Simulation summary

orthorhombic In1 Se4 Ta2 (Imm2) by r2SCAN → density 7.54 g/cm³, cohesive energy 4.90 eV/atom, states at Fermi level 0.37 per eV per atom
monoclinic O4 Sb1 Ta1 (C2/c) by HSE06 → calculated least direct gap 3.77 eV; vs experimental value: O4 Sb1 Ta1 (Pna21): band gap 3.7 eV (powder, diffuse reflectance)
Cs2AgBiBr6 (C2) by HSEsol → magnetic moment 0.0 μB per atom
cubic beryllium molybdate (F-43m) by r2SCAN → density 2.38 g/cm³, cohesive energy 5.82 eV/atom